DFT results

Calculations on Hg3Se2Cl2 (I213, no. 199) with HISS+SOC yield a calculated lowest direct band-gap energy E_dir of 3.347 eV. Experiment gives it a band gap of 3.2 eV (diffuse reflectance).

Calculations on AlB7N8 (Imm2, no. 44) with rev-vdW-DF2 yield a calculated lowest direct band-gap energy E_dir of 2.665 eV.

With TPSSh, we obtain for Cu2CdGeSe3Te (Cm, no. 8) a calculated lowest direct band-gap energy E_dir of 0.494 eV.

Calculations on dimagnesium silicate (P-3m1, no. 164) (+1.5% biaxial strain parallel to (0001)) with HSE06 yield a calculated lowest direct band-gap energy E_dir of 6.523 eV. Measurements on unstrained Mg2SiO4 (forsterite, Pnma) find a band gap of 8.4 eV (single crystal).

Calculations on the (010) LuSeO3Cl surface (Pnma, no. 62) (slab thickness = 6.8 Å) with HISS yield a calculated lowest direct band-gap energy E_dir of 7.044 eV.

With SCAN0, we obtain for CdInAlO4 (Imma, no. 74) (at the lattice parameters of MgInAlO4) a calculated lowest direct band-gap energy E_dir of 4.490 eV.

Calculations on ScPb2NbO6 (P4/mmm, no. 123) with r2SCAN yield a calculated lowest direct band-gap energy E_dir of 1.781 eV. When ScPb2NbO6 (alloy, Pm-3m) is measured, the band gap is 3.2 eV (optical absorption edge).

With HSE06+D3, we obtain for a sheet of PdSnSe4 (C2/m) (4 layers) a calculated lowest direct band-gap energy E_dir of 1.219 eV.

With GW (G₀W₀@HSE06), we obtain for LiHfPtGa (F-43m) a calculated lowest direct band-gap energy E_dir of 2.675 eV.

Calculations on Na2TeCl4I2 (I4/m, no. 87) with LAK yield a calculated lowest direct band-gap energy E_dir of 1.469 eV.

Calculations on ordered Ga0.625Al0.375N (R3m, no. 160) with PBEsol yield a calculated lowest direct band-gap energy E_dir of 2.150 eV.

With PBEsol, we obtain for Cs2MoO2S2 (C2/c, no. 15) (-3.6% biaxial strain parallel to (001)) a calculated lowest direct band-gap energy E_dir of 2.383 eV.

Calculations on Cu2PbSnSeTe3 (Ama2) with HSE06 yield a calculated lowest direct band-gap energy E_dir of 1.233 eV.

Calculations on HfZr2TiO8 (Cmm2, no. 35) with TASK yield a calculated lowest direct band-gap energy E_dir of 3.583 eV.

Calculations on GaAl2P3 (P3m1, no. 156) with HSE06 yield a calculated lowest direct band-gap energy E_dir of 3.048 eV.

With HSE06, we obtain for Cs2BaO2 (P-1, no. 2) a calculated lowest direct band-gap energy E_dir of 2.326 eV.

With HSE06, we obtain for strontium monoxide (P63/mmc, no. 194) (+2% biaxial strain parallel to (11-20), zero out-of-plane strain) a calculated lowest direct band-gap energy E_dir of 4.314 eV, a median energy of optical excitations of 10.18 eV, a strain energy of 8.683 meV/atom and an average in-plane stress (tensile positive) of 4.164 GPa. In experiments on SrO (Fm-3m), the smallest direct gap is 5.79 eV (at X, at an unstated temperature, by optical measurements, on a single crystal).

Calculations on ZnHg4S2Se3 (I-4m2) with HSE06 yield a calculated lowest direct band-gap energy E_dir of 0.278 eV.

With HSE06, we obtain for Pb3CdSnS5 (R3m, no. 160) (uniaxial [0001] strain of -1%) a calculated lowest direct band-gap energy E_dir of 0.736 eV, a strain energy of 0.481 meV/atom and a uniaxial stress σ (positive in tension) of -0.615 GPa.

Calculations on C4H9N5 (C2/c, no. 15) (-1% biaxial strain parallel to (001)) with B3PW91 yield a calculated lowest direct band-gap energy E_dir of 7.289 eV.

With HSE06, we obtain for Cu2Al2SeS3 (C2, no. 5) (uniaxial [010] strain of -1%) a calculated lowest direct band-gap energy E_dir of 2.881 eV, a strain energy of 0.361 meV/atom and a uniaxial stress σ (positive in tension) of -0.595 GPa.

Calculations on ruthenium tetraoxide (I-42m, no. 121) (under 6 GPa) with MN12-SX yield a calculated lowest direct band-gap energy E_dir of 3.704 eV.

Calculations on C3H5N3O8 (Cmc21, no. 36) (under 4 GPa) with HISS yield a calculated lowest direct band-gap energy E_dir of 6.431 eV.

Calculations on 1T-Sc2CCl2 (P-3m1, no. 164) with TASK yield a calculated lowest direct band-gap energy E_dir of 1.885 eV.